Crystal  Space group  Theory  Result  experiment
L21 TiRu2Sn  -  DFT-r2SCAN  lowest zone-center optical phonon frequency (negative if imaginary) 213.7 1/cm; average linear CTE at 300 K 6.872 ppm/K; Grüneisen coefficient at a temperature of 300 K 1.865; C_p at 300 K 93.56 J/(mol K); entropy (298.15 K) 113.96 J/(mol K)  -
wurtzite GaSb  -  PET-OMAD-S (machine-learned potential)  lowest zone-center optical phonon frequency (negative if imaginary) 40.07 1/cm; average linear CTE at 300 K 7.257 ppm/K; CTE perpendicular to c at 300 K 7.460 ppm/K; c-axis coefficient of thermal expansion (CTE) at 300 K 6.850 ppm/K; Grüneisen coefficient at a temperature of 300 K 0.748; C_p at 300 K 47.92 J/(mol K)  GaSb (F-43m): Grüneisen parameter 0.75 (high-temperature value, thermal expansion), heat capacity 48.5 J/(mol K) (298.15 K); GaSb (cubic, F-43m): linear thermal expansion coefficient 6.7 10⁻⁶/K (298 K); GaSb (zincblende, F-43m): linear thermal expansion coefficient 6.7 10⁻⁶/K, linear thermal expansion coefficient 6.9 10⁻⁶/K (300 K)
GaAl4As5  I-4m2  DFT-PBEsol  lowest zone-center optical phonon frequency (negative if imaginary) 63.91 1/cm; mean clamped-ion dielectric constant 10.34; average linear CTE at 300 K 3.622 ppm/K; Grüneisen coefficient at a temperature of 300 K 0.481; C_p at 300 K 223.3 J/(mol K); entropy (298.15 K) 295.2 J/(mol K)  -
NiP2  Pnnm  PET-OMAD-S (machine-learned potential)  lowest zone-center optical phonon frequency (negative if imaginary) 154.8 1/cm; average linear CTE at 300 K 7.748 ppm/K; Grüneisen coefficient at a temperature of 300 K 1.232; C_p at 300 K 63.81 J/(mol K); entropy (298.15 K) 61.95 J/(mol K)  NiP2 (C2/c): standard entropy 73.3 J/(mol K) (298 K); NiP2 (cubic pyrite type, Pa-3): heat capacity 66.96 J/(mol K) (ceramic, 303.64 K, calorimetry with 4He cooling)